At the r2SCAN level, LaSc4In5 in P4/mmm shows a bulk modulus of 66 GPa.
At the PBEsol level, Tl2SnSb2Se6 in P-31m shows a bulk modulus of 34 GPa.
According to r2SCAN, Y2MgPt2 in Immm has a bulk modulus of 103 GPa.
At the r2SCAN level, Gd2O2Se (gadolinium oxyselenide) in P-3m1 shows a bulk modulus of 113 GPa.
According to r2SCAN+rVV10, SrYPd2 in P4/mmm has a bulk modulus of 64 GPa.
At the r2SCAN+rVV10 level, Cs2AgTaS4 in Fddd shows a bulk modulus of 19 GPa.
At the r2SCAN level, Al2Ge2O7 in C2/c shows a bulk modulus of 121 GPa.
According to r2SCAN+rVV10, In2BiP in I-42d has a bulk modulus of 51 GPa.
According to r2SCAN+U, LiLa2FeO6 in R-3 has a bulk modulus of 128 GPa.
According to PBEsol, Fe2Ni in I4/mmm has a bulk modulus of 203 GPa. Measurements on Fe2Ni (alloy, Fm-3m) find a bulk modulus of 101.6 GPa (298 K, adiabatic).
At the r2SCAN+U level, MnHPO3 in P21/c shows a bulk modulus of 60 GPa.
At the r2SCAN level, Sc5MgGa4 in P4/mmm shows a bulk modulus of 74 GPa.
At the SevenNet-l3i5 (machine-learned potential) level, Nb2CrMn in Fm-3m shows a bulk modulus of 244 GPa.
According to MACE-MPA-0 (machine-learned potential), Pb2FeMoO6 in Fm-3m has a bulk modulus of 159 GPa.
According to r2SCAN, Ba2Ag6Ga3 in P-62m has a bulk modulus of 51 GPa.
According to r2SCAN, FeRh4ZnGa2 in P4/mmm has a bulk modulus of 214 GPa.
At the PBEsol level, MoWPt10 in C2/m shows a bulk modulus of 291 GPa.
According to PET-MAD-S 1.6 (machine-learned potential), W2TiSiC4 in P3m1 has a bulk modulus of 204 GPa.
According to r2SCAN, SrRhF6 in P-1 has a bulk modulus of 52 GPa.
According to r2SCAN, LuAu3Al7 in R-3c has a bulk modulus of 115 GPa.
At the r2SCAN level, Zr5Ni4P4 in I4/m shows a bulk modulus of 176 GPa.
At the r2SCAN level, La2Ir2CuSi3 in Amm2 shows a bulk modulus of 131 GPa.
According to r2SCAN+U, HfVO4 in P2/c has a bulk modulus of 245 GPa.
According to r2SCAN, Y6RhZn in I4/mmm has a bulk modulus of 54 GPa.